Calculated properties

Eu4PdCuZn2 (space group P-6m2) was studied in rVV10, where its calculated bandgap equals 0.00 eV.
When ZrO2 (P21/c) at ambient pressure is measured, the band gap is 5.5 eV. baddeleyite (ZrO2) (P = 10 GPa) was studied in DFT (LDA), where its calculated bandgap equals 4.05 eV.
Within DFT-HSE06, C13H21Cl2FN2Pd (space group P-1) is found to have a calculated bandgap of 4.56 eV.
Zn3BeTe4 (space group P-43m) was studied in DFT-HSE06, where its calculated bandgap equals 2.78 eV.